First-principles data

| Compound | Space group | System | Functional | Calculated E_gap [eV] | experiment |
|---|---|---|---|---|---|
| CaSi6N8 | Imm2 | - | r2SCAN meta-GGA | 3.70 | - |
| perovskite sodium magnesium hydride | - | - | HSE06 hybrid DFT | 4.56 | - |
| AsI5Rb2 | No. 107 | - | HISS | 2.91 | - |
| ScYIr4 | F-43m | - | DFT (PBEsol) | 0.00 | - |
| zinc titanium nitride | No. 122 | - | HSE06 hybrid DFT | 2.74 | - |
| CsNaSbTl | No. 160 | - | HSE06 hybrid DFT | 1.07 | - |
| PbC4NH5S2 | No. 2 | - | HSE06 hybrid DFT | 2.93 | - |
| Ag2IrO5 | C2/c | - | HSE06 hybrid DFT | 0.00 | - |
| Ir3Ru | No. 221 | - | r2SCAN meta-GGA | 0.00 | - |
| Co5Cu | No. 65 | +0.75% equibiaxial strain in (100) | HSE03 | 0.00 | - |
| Mo3Ni2O8 | No. 186 | structure optimized with r2SCAN+U | LC-ωPBE | 8.14 | band gap = 1.7 eV (polar hexagonal A2Mo3O8 (kamiokite type), single crystal, optical transmittance) |
| MnO8S2Tl | No. 2 | - | HSE06 hybrid DFT | 2.77 | - |
| perfluoromethane | No. 15 | at p = 8 GPa | HSE06+D3 | 12.97 | - |
| α-NF3 | Pnma | - | HSE06 hybrid DFT | 8.90 | - |
| KTeTl | No. 62 | - | r2SCAN+rVV10 | 1.16 | - |
| GeSbScSe4 | No. 160 | -0.8% equibiaxial strain in (0001) | DFT-LDA | 0.00 | - |
| In0.111Ga0.889As | No. 216 | random-alloy phase | HSE06 hybrid DFT | 1.27 | - |
| Al2GaPd3Zr3 | No. 38 | Amm2 site ordering, fraction of unlike pairs = 33% | SCAN | 0.00 | - |
| Hg3Te5Zn2 | No. 119 | - | HSE06 hybrid DFT | 0.68 | - |
| Mg5TeSe4 | Immm | +2% biaxial strain in the (100) plane | HSE06 hybrid DFT | 1.39 | - |
| Os3P2Ti2 | No. 160 | - | r2SCAN0+SOC | 1.21 | - |
| Co5Rh | No. 123 | - | HSE06 hybrid DFT | 0.00 | - |
| H4SSe3Sr2 | No. 8 | - | CAM-B3LYP | 6.92 | - |
| LaLuO8V2 | No. 119 | at the lattice parameters of LuInV2O8 | HSE06 hybrid DFT | 4.54 | - |